Crystal & Space group & Case & Functional & Remark & Calculated E_gap [eV] & experiment \\
\hline
Mn2Mg3O8 & Cmce, #64 & - & hybrid DFT (HSE06) & - & 2.75 & - \\
BrI & Cmcm, #63 & -3% biaxial (001) strain at constant perpendicular cell length & rSCAN & - & 1.43 & - \\
SnIr7 & Fm-3m, #225 & same cell size and shape as Ir7Al & DFT (PBEsol) & - & 0.00 & - \\
CuIn24As7Te24 & P1 & - & hybrid DFT (HSE06) & - & 0.36 & - \\
Ca2SrSb2 & P-3m1, #164 & - & N12-SX & - & 1.68 & - \\
ScNbO4 & P-4m2 & - & hybrid DFT (HSE06) & - & 3.36 & ScNbO4 (monoclinic wolframite-type, P2/c): band gap 4.8 eV (powder, UV-vis diffuse reflectance) \\
Fe2BaO4 & P63, #173 & - & hybrid DFT (HSE06) & - & 4.61 & - \\
Ca3OTe2 & C2/c & - & hybrid DFT (HSE06) & - & 3.20 & - \\
Sc2PdAg & Fm-3m & (110) surface, 4.7 Å film & hybrid DFT (HSE06) & - & 0.00 & - \\
rutile-type NiF2 & - & - & hybrid DFT (HSE06) & - & 5.98 & band gap 9.0 eV \\
Re4W2B3 & Ima2, #46 & - & r2SCAN+rVV10 & - & 0.00 & - \\
Rh3InLi4O8 & R-3m, #166 & - & hybrid DFT (HSE06) & - & 3.28 & - \\
HfPu3Na4S8 & R-3m, #166 & - & hybrid DFT (HSE06) & - & 0.00 & - \\
AlGaB2N4 & Cm, #8 & -1.6% (100) biaxial strain & DFT (r2SCAN) & - & 4.42 & - \\
HfSiOTe3 & Cmmm, #65 & - & hybrid DFT (HSE06) & - & 0.90 & - \\
double perovskite YbNaCs2Cl6 & - & - & DFT (PBEsol) & doubtful: two programs disagree under PBEsol; 4f levels left out & 5.35 & YbNaCs2Cl6 (Fm-3m): optical gap 4.12 eV (nanostructure, UV-vis absorption) \\